Computed values

CeIr2Si2 (P4/nmm), 193Ir Mössbauer spectrum | r2SCAN | average Mössbauer isomer shift (IS) referenced to iridium metal 0.66 mm/s
monoclinic ordered Hg0.5Cd0.5O (C2/m), neutral Cd vacancy defect (VCd), Cd-rich conditions | r2SCAN | unrelaxed defect formation energy 6.51 eV | change in net magnetisation 1.9 μB
Hg4MnTe5 (I-4) | r2SCAN+rVV10 | computed band gap 0.27 eV
InTa3B8 (P6/mmm) | HISS+SOC | volume per atom 10.4 Å^3/atom
tetragonal Ca2Pd5Sn (I4mm) | r2SCAN | reflectivity for light of wavelength 450 nm 49 % | reflectivity for light of wavelength 550 nm 51 % | reflectivity for light of wavelength 633 nm 59 % | reflectivity for light of wavelength 650 nm 60 %
YSi2Ge2 (P-3m1) | MACE-MPA-0 (machine-learned potential) | lowest zone-center optical phonon frequency (negative if imaginary) 74.50 cm-1
tetragonal Cu2CdSnTe4 (I-42m) | r2SCAN, harmonic | ω_max (r2SCAN) 192 cm-1 | r2SCAN frequency of the softest cell-doubling mode (imaginary shown as negative) 34 cm-1 | ω_upper/ω_lower of the lowest phonon gap (r2SCAN, 1 if none) 1.06 | one-dimensional root-mean-square displacement of tin at 0 K from r2SCAN 0.0401 Å | centroid of the Sn-projected phonon DOS calculated with r2SCAN 127 cm-1 | Sn-sublattice mean force constant at the r2SCAN level 139 N/m
rhombohedral YNi4Ga2Al (R-3m) | r2SCAN | formation energy -0.51 eV/atom
dorallcharite (TlFe3(SO4)2(OH)6) | r2SCAN+U | Curie–Weiss θ -421 K; vs experiment: Curie-Weiss temperature = -838 K (jarosite)
PdSn4 (Ccce) | PBEsol (remark: doubtful) | density of electronic states g(E) within roughly 0.2 eV on either side of the Fermi level 0.399 states/eV per atom
orthorhombic Cu3CrTe2S2 (Cmm2) | r2SCAN | density of states at the Fermi level with spin-orbit coupling 0.27 per eV per atom
Sc4Au2CuGa (R-3m), (11-20) surface, 4.7 Å film | HSE12s (remark: doubtful: it includes the strain energy of another functional's geometry) | surface energy 1.27 J m-2
cubic ZnO2 (zinc dioxide) (Fm-3m) | HSE06 | computed band gap 0.00 eV; vs experiment: ZnO2 (Pa-3): band gap = 4.6 eV (nanostructure, optical absorption)
orthorhombic LaPdPt2Ga2 (Cmmm) | r2SCAN | formation energy -0.96 eV/atom
α-quartz silicon dioxide (P3_221) | SevenNet-0 (machine-learned potential) | volume per atom 13.4 Å^3/atom; vs experiment: volume = 12.56 Å³/atom (298 K, diffraction)
monoclinic V2S3 (vanadium sesquisulfide) (C2/c) | HSE06 | computed single-spin-channel band gap 1.52 eV
SrTiO3/AgSb0.25Nb0.75O3 heterojunction, coherently strained to (001)-oriented AgSb0.25Nb0.75O3 | a dielectric-dependent hybrid+SOC | valence-band offset (SrTiO3 minus AgSb0.25Nb0.75O3) -0.310 eV | computed band gap of SrTiO3 3.439 eV | computed band gap of AgSb0.25Nb0.75O3 2.569 eV
orthorhombic CsAlCl4 (cesium aluminum chloride) (Pnma), (100) surface, 11.6 Å thin film | LDA | surface ionization potential (IP) 7.24 eV
rhombohedral KLi2LaBr6 (R3) | r2SCAN+rVV10 | energy above the convex hull 65 meV per atom | cohesive energy Ec 3.69 eV/atom | density 3.79 g/cc
hexagonal LaPdPt3B (P6/mmm) | r2SCAN | Vzz at the Pd nucleus -7.70 ×10²¹ V/m² | Pd quadrupolar asymmetry parameter ηQ 0.00 | Pd NQCC (absolute value) 123 MHz | highest NQR transition frequency for Pd 36.8 MHz | B quadrupolar asymmetry parameter ηQ 0.00
rhombohedral RuPt (R-3m), neutral antisite Pt on the Ru sublattice (PtRu), 32-atom supercell, Pt-rich conditions | PBEsol | ΔEf -0.14 eV
monoclinic Pd2Ni (C2/m), (001) surface, 11.6 Å thin film | r2SCAN | vacuum work function 4.73 eV
MgPd4Te (Amm2) | r2SCAN | Pd 4d PDOS at EF (states/eV/Pd atom) 0.26 | Te 5s PDOS at EF (states/eV/Te atom) 0.092 | Te 5p PDOS at EF (states/eV/Te atom) 0.45
PaSiO4 (I41/amd) | r2SCAN | Pa-projected spin moment magnitude from a calculation with spin-orbit coupling 0.75 μB